Computed values

* Cd2 Hg1 Te3(100) surface (Cmc2_1), 13.8 Å thick layer: rev-vdW-DF2 surface ionization potential 5.16 eV
* S1 Se2 Te1 Zn4(11-20) surface (R3m), 8.0 Å thick layer: vdW-DF3-opt2 surface ionization potential 5.72 eV
* Ba2 In1 O6 Ru1(100) surface (Fm-3m), top layer InRuO4, then O, from the bulk band edges: r²SCAN surface ionization potential 5.48 eV
* Ag2 Ga1 In1 Se4(102) surface (I-4), top layer Se, then Ag2InGaSe2, from the bulk band edges: r2SCAN+rVV10 surface ionization potential 5.68 eV
* antiferrodistortive SrTiO3(101) surface, top layer a half layer of SrO3, then Ti, SrO3 and Ti, from the bulk band edges: HSE06 surface ionization potential 6.91 eV; vs measured: SrTiO3 (cubic perovskite, Pm-3m): surface ionisation energy 7.5 eV ((001) face, photoelectron spectroscopy)
* ordered Mg0.25Cd0.75O(110) surface (P-43m), top layer MgCdO2, then O, from the bulk band edges: HSE06 surface ionization potential 6.56 eV
* Ag1 C2 O6 Y1(11-1) surface (C2/c), top layer O, then CO, O, Ag, O and YCO2, from the bulk band edges: HSE06 surface ionization potential 9.21 eV
* F6 Sr1 V1 Zn1(11-20) surface (P312), 5.4 Å thick layer: vdW-DF-cx surface ionization potential 3.09 eV
* Cl1 O4 Tm1 W1(010) surface (P-1), top layer Cl, then O, from the bulk band edges: r²SCAN (remark: 4f levels left out) surface ionization potential 8.45 eV
* Ca2 N1 O3 P1(010) surface (Pnma), top layer O, then Ca2PON, from the bulk band edges: r²SCAN surface ionization potential 5.47 eV
* Ge1 Ni1 O3(210) surface (Pbca): r2SCAN+U surface ionization potential 7.02 eV
* Si2NCl5 (P21/c), (001) surface, ending in Cl over Cl, Cl, Si and N, from the bulk band edges: r2SCAN+rVV10 surface ionization potential 7.86 eV
* Hg1 P2(0001) surface (P6_3/mmc), top layer a half layer of Hg, then P, from the bulk band edges: r2SCAN+rVV10 surface ionization potential 5.03 eV
* Cu2 Ge1 Mn1 S4(010) surface (Pmn2_1), top layer 2 S, then 2 Cu, from the bulk band edges: r²SCAN surface ionization potential 5.27 eV
* S2 Zn1(110) surface (Pa-3), top layer S, then Zn (out of Zn2S2) and S, from the bulk band edges: HSE06 surface ionization potential 6.01 eV
* BaTe2 (I4/mcm), (112) surface: r2SCAN+rVV10 surface ionization potential 3.99 eV
* RbGdTe4 (P4/nbm), (101) surface, ending in Te over Te, from the bulk band edges: r2SCAN+rVV10 surface ionization potential 4.20 eV
* B2 C2 Ca1(100) surface (I4/mcm), 8.0 Å thick layer: GAM surface ionization potential 4.93 eV
* Ba8Sb4H2O (I4/mmm), (101) surface, ending in half a plane of BaO over Ba, from the bulk band edges: r2SCAN+rVV10 surface ionization potential 2.49 eV
* CdC12N2H10Br2(100) surface (P-1), top layer Br, then H, from the bulk band edges: r2SCAN+rVV10 surface ionization potential 7.08 eV
* Ag2GaAlO4 (P2/m), (11-1) surface: r²SCAN surface ionization potential 5.37 eV
* Ba1 F4 Mg1(100) surface (Cmc2_1), top layer Ba1 F4 Mg1, then Ba1 F4 Mg1, from the bulk band edges: r²SCAN surface ionization potential 7.50 eV
* chalcopyrite MgGeAs2(101) surface, top layer a half layer of As, then Mg, from the bulk band edges: r²SCAN surface ionization potential 4.66 eV
* Fe1 Nb1 Sb1(111) surface (F-43m), top layer Sb, then Fe, from the bulk band edges: r²SCAN surface ionization potential 4.93 eV
* F3 Pb1, (001) film, with a thickness of about 9 Å: PBEsol ionization potential 8.32 eV
* Bi2 Co2 Nb1 Sc1(001) surface (Pmn2_1), top layer a half layer of Co, then ScBi, from the bulk band edges: r²SCAN surface ionization potential 3.96 eV
* As1 Mg2 P3 Si2(30-1) surface (C2), top layer P, then Mg2Si2AsP, from the bulk band edges: HSE06 surface ionization potential 5.92 eV
* As2 Cd2 Ra1(11-20) surface (P-3m1), 4.5 Å thick layer: HSE06 surface ionization potential 4.13 eV
* F1 Gd1 Se1(001) surface (P4/nmm): r²SCAN surface ionization potential 6.52 eV
* Na3MgHP2O8 (P-1), (101) surface, ending in half a plane of NaH over NaO, from the bulk band edges: r²SCAN surface ionization potential 5.91 eV
* litidionite (KNaCuSi4O10), (01-1) facet, top layer a half layer of O, then Si, O, a half layer of O and O, from the bulk band edges: r²SCAN surface ionization potential 5.96 eV
* ordered Ga0.2Al0.8Sb(010) surface (Imm2), top layer GaSb, then AlSb, from the bulk band edges: HSE06 surface ionization potential 5.10 eV